Calculations on IrSi₃As₃ [Cm] with DFT-HSE06 yield a calculated minimum vertical gap between the valence and conduction bands of 2.04 eV. Measurements on it find a smallest direct gap of 1.55 eV (powder, diffuse reflectance). Calculations on filled skutterudite ThRu₄P₁₂ with DFT-HSE06 yield a calculated minimum vertical gap between the valence and conduction bands of 0.72 eV, a calculated fundamental gap including spin–orbit effects of 0.36 eV, a mass density of 6.49 g/cm³ and an energy relative to the most stable decomposition products of -12 meV/atom. With DFT-HSE06, we obtain for BaAg₂PbS₃ [P2/m] a calculated minimum vertical gap between the valence and conduction bands of 1.83 eV, a mass density of 6.20 g/cm³ and an energy relative to the most stable decomposition products of 35 meV/atom. Calculations on TlScTe₂ [R-3m] with DFT-HSE06 yield a calculated minimum vertical gap between the valence and conduction bands of 1.08 eV. Calculations on Sr₂YNbO₆ [I4mm] with DFT-HSE06 yield a calculated minimum vertical gap between the valence and conduction bands of 4.49 eV. Experimentally, Sr2YNbO6 (P21/c) has a band gap of 3.9 eV (powder, diffuse reflectance). Calculations on MgV₂O₆ [C2] with r²SCAN+U yield a calculated minimum vertical gap between the valence and conduction bands of 3.59 eV. Calculations on Na₂GaAlSi₂O₈ [P2₁] with DFT-HSE06 yield a calculated minimum vertical gap between the valence and conduction bands of 6.02 eV. Calculations on Bi₂O₃ [R-3c] with DFT-HSE06 yield a calculated minimum vertical gap between the valence and conduction bands of 3.63 eV. Measurements on Bi2O3 (β, tetragonal, P-421c) find a band gap of 2.58 eV. With DFT-HSE06, we obtain for SrCaTi₂O₆ [Pmn2₁] a calculated minimum vertical gap between the valence and conduction bands of 3.83 eV. Calculations on Rb₃NiF₅ [P4/mmm] with r²SCAN+U yield a calculated minimum vertical gap between the valence and conduction bands of 5.23 eV. With DFT-HSE06, we obtain for chalcopyrite AgFeSe2 [I-42d] a calculated minimum vertical gap between the valence and conduction bands of 1.81 eV. Calculations on PbThF₆ [P2₁/m] with r²SCAN+rVV10 yield a calculated minimum vertical gap between the valence and conduction bands of 5.82 eV. Calculations on CuHg₂Br₅ [Cm] with DFT-HSE06 yield a calculated minimum vertical gap between the valence and conduction bands of 0.91 eV. Calculations on cubic CsSnI3 [Pm-3m] with DFT-HSE06 yield a calculated minimum vertical gap between the valence and conduction bands of 0.66 eV. With DFT-HSE06, we obtain for Bi₂HgSe₂Cl₄ [P2₁/c] a calculated minimum vertical gap between the valence and conduction bands of 3.10 eV. Calculations on Na₄SiO₄ [I-4] with DFT-HSE06 yield a calculated minimum vertical gap between the valence and conduction bands of 3.72 eV. With DFT-HSE06, we obtain for CsAuSe₃ [C2/c] a calculated minimum vertical gap between the valence and conduction bands of 2.05 eV. Calculations on Rb₂LiScI₆ [I4/m] with r²SCAN+rVV10 yield a calculated minimum vertical gap between the valence and conduction bands of 2.65 eV. With DFT-HSE06, we obtain for defect chalcopyrite HgGa₂S₄ [I-4] a calculated minimum vertical gap between the valence and conduction bands of 2.70 eV. Experiment gives it a smallest direct gap of 2.84 eV. With DFT-PBE, we obtain for CsNaCr₂S₄ [Imma] a calculated minimum vertical gap between the valence and conduction bands of 0.30 eV. Calculations on AgHgAsS₃ [Cc] with DFT-HSE06 yield a calculated minimum vertical gap between the valence and conduction bands of 2.16 eV. Experimentally, it has an optical gap of 1.9 eV (at an unstated temperature). With DFT-HSE06, we obtain for TlCuF₃ [I4/mcm] a calculated minimum vertical gap between the valence and conduction bands of 3.75 eV. With DFT-HSE06, we obtain for cubic K₂Sn₂O₃ a calculated minimum vertical gap between the valence and conduction bands of 1.78 eV. With DFT-HSE06, we obtain for Ag₂MgO₂ [P4₁2₁2] a calculated minimum vertical gap between the valence and conduction bands of 1.79 eV. With DFT-r2SCAN, we obtain for InOsO₄ [P2₁/c] a calculated minimum vertical gap between the valence and conduction bands of 0.57 eV. Calculations on cristobalite-type PON [I2₁2₁2₁] with DFT-HSE06 yield a calculated minimum vertical gap between the valence and conduction bands of 7.28 eV. With DFT-HSE06, we obtain for Ag₂PdF₄ [P4/mmm] a calculated minimum vertical gap between the valence and conduction bands of 2.93 eV. With DFT-HSE06, we obtain for TlBiS2 [R-3m] a calculated minimum vertical gap between the valence and conduction bands of 0.79 eV. Experiment gives it a band gap of 0.4 eV. With DFT-HSE06, we obtain for LiH₂PO₄ [C2] a calculated minimum vertical gap between the valence and conduction bands of 8.06 eV. Calculations on Cs2CaBr4 [I4/mmm] with HSEsol yield a calculated minimum vertical gap between the valence and conduction bands of 5.62 eV, a mass density of 3.69 g/cm³ and an energy relative to the most stable decomposition products of 3 meV/atom. Calculations on BaLu2O4 [Cmcm] with DFT-HSE06 yield a calculated minimum vertical gap between the valence and conduction bands of 4.43 eV. With DFT-HSE06, we obtain for Ca₄SiSBr₂ [Imma] a calculated minimum vertical gap between the valence and conduction bands of 0.51 eV.